Computed values

* BiMoS3 (space group Amm2): r²SCAN+rVV10 ρ_calc 6.31 g/cm³, energy above the lowest-energy combination of other phases 60 meV/atom, E_coh 4.24 eV per atom, density of states at the Fermi level 0.39 per eV per atom
* Cu2BeSnS4 (space group I-42m), Li_Be center, Δμ at the growth limit of lowest defect ΔH_f: r²SCAN with HSE06 band edges (remark: further charges may be stable) formation energy in the -1 charge state with the Fermi level at the valence band maximum 0.86 eV
* C10H13AgO2S2 (space group P-1): r²SCAN+rVV10 G-modulus 5.4 GPa, modulus of elasticity 13.9 GPa, negative ratio of transverse to axial strain 0.29, ρ_calc 1.91 g/cm³, bulk modulus 10.9 GPa, universal anisotropy index A^U 3.3
* (10-10) Ba7Al13 surface (space group P-3m1), 2 Al termination above Ba2Al3, 2 Al and Ba2Al3: r²SCAN work function φ 3.13 eV
* amorphous Ti0.85Bi0.08Si0.07Ox: r²SCAN+rVV10 (remark: a learned potential made the glass) average Bi Born effective charge Z* 4.81 e, average O Born effective charge Z* -2.60 e, average Si Born effective charge Z* 4.02 e, average Ti Born effective charge Z* 5.19 e
* thortveitite (Sc2Si2O7) (space group C2/m), +0.5% uniaxial strain along [001]: GGA-PBEsol mean atomic volume 11.5 Å3/atom; vs experiment: unstrained Sc2Si2O7 (C2/m): volume = 11.47 Å³/atom (diffraction)
* KSr2Si4O10F (space group P-1): PBEsol ΔSCF, scaled to measurement estimated E_abs (Ce³⁺, lowest 4f→5d) 3.66 eV
* CoAlSi (space group P2_1/m), P = 9 GPa: r²SCAN mean atomic volume 12.7 Å3/atom